Simulation summary

Compound & Space group & Case & Method & Result & measured \\
\hline
Pd$_2$Si (palladium silicide) & Fm-3m & - & DFT-r2SCAN & min. optical phonon freq. at Γ (imag. as negative) 180.3 cm^-1 & - \\
TiTaAl2 & P4/mmm & - & DFT-r2SCAN & min. optical phonon freq. at Γ (imag. as negative) 137.7 cm^-1; basal-plane ρ$_e$-ph at 300 K 13.71 micro-ohm cm; e-ph resistivity at 300 K (I ∥ c) 15.96 micro-ohm cm; EPC constant λ 0.349; electron mean free path at 300 K 8.158 nm & - \\
zinc-blende SiGe & F-43m & +1.6% biaxial strain in the (110) plane & DFT-PBE & min. optical phonon freq. at Γ (imag. as negative) 382.9 cm^-1 & - \\
GaAl2Sb3 & P3m1 & - & DFT-PBEsol & min. optical phonon freq. at Γ (imag. as negative) 42.54 cm^-1; κ$_l$,avg (300 K) 31.78 W/m-K; lattice thermal conductivity perpendicular to the c axis at 300 K 33.75 W/m-K; phonon thermal conductivity along the c-axis at 300 K 27.84 W/m-K; average lattice thermal conductivity of the isotopically pure crystal at 300 K 32.36 W/m-K & - \\
hcp thallium metal & - & - & AM05 & min. optical phonon freq. at Γ (imag. as negative) 31.57 cm^-1 & - \\
Ti$_3$NbCN$_3$ & P4mm & - & DFT-PBEsol & min. optical phonon freq. at Γ (imag. as negative) 160.8 cm^-1 & - \\
K$_3$Sb (potassium antimonide) & P6$_3$/mmc & under an applied pressure of 3 GPa & PET-OMAD-S (machine-learned potential) & min. optical phonon freq. at Γ (imag. as negative) 36.67 cm^-1 & - \\
silver gold iodide AgAuI$_2$ & I4/mcm & - & DFT-PBEsol & min. optical phonon freq. at Γ (imag. as negative) -86.59 cm^-1 & - \\
CdZrN2 & R-3m & on the lattice of SrZrN2 & MACE-MPA-0 (machine-learned potential) & min. optical phonon freq. at Γ (imag. as negative) -145.0 cm^-1 & - \\
hcp lutetium & - & uniaxial [0001] strain of -1% & DFT-PBEsol & min. optical phonon freq. at Γ (imag. as negative) 74.90 cm^-1; basal-plane ρ$_e$-ph at 300 K 51.60 micro-ohm cm; e-ph resistivity at 300 K (I ∥ c) 23.05 micro-ohm cm; EPC constant λ 0.564; electron mean free path at 300 K 2.814 nm & unstrained Lu (P63/mmc): resistivity 76.6 μΩ cm (in the basal plane, 295 K, handbook value), resistivity 34.7 μΩ cm (along c, 295 K, handbook value), electron–phonon coupling constant 0.31 \\
BPS4 & I-4 & - & DFT-PBEsol & min. optical phonon freq. at Γ (imag. as negative) 132.6 cm^-1; average high-frequency dielectric constant 6.615; directionally averaged long-wavelength refractive index 2.572; optical birefringence (extraordinary minus ordinary) -0.018 & - \\
smithsonite (ZnCO3) & R-3c & -0.8% biaxial strain in the (0001) plane & DFT-PBEsol & min. optical phonon freq. at Γ (imag. as negative) 148.7 cm^-1; average high-frequency dielectric constant 3.510; directionally averaged long-wavelength refractive index 1.873; optical birefringence (extraordinary minus ordinary) -0.244 & unstrained ZnCO3 (R-3c): refractive index 1.7; unstrained ZnCO3 (smithsonite, R-3c): size of the birefringence 0.23 (at 589 nm) \\
NbP (niobium phosphide) & I4$_1$md & under biaxial strain of +1% in the (001) plane, other dimensions fixed & DFT-PBEsol & min. optical phonon freq. at Γ (imag. as negative) 180.9 cm^-1 & - \\
α-aluminium fluoride & - & under an applied pressure of 2.5 GPa & PET-MAD-S 1.6+D3(BJ) (machine-learned potential) & min. optical phonon freq. at Γ (imag. as negative) 171.8 cm^-1; κ$_l$,avg (300 K) 23.97 W/m-K; lattice thermal conductivity perpendicular to the c axis at 300 K 19.90 W/m-K; phonon thermal conductivity along the c-axis at 300 K 32.10 W/m-K; average lattice thermal conductivity of the isotopically pure crystal at 300 K 23.97 W/m-K & AlF3 (phase not stated): thermal conductivity 0.31 W/(m K) (cross-plane, 0.194-0.544 um film on sapphire) \\
CoCuAl2 & Fm-3m & - & DFT-PBE & min. optical phonon freq. at Γ (imag. as negative) 152.7 cm^-1 & - \\
CaGaSiH & P3m1 & -1.5% biaxial strain in the (0001) plane & DFT-PBEsol & min. optical phonon freq. at Γ (imag. as negative) 165.8 cm^-1 & - \\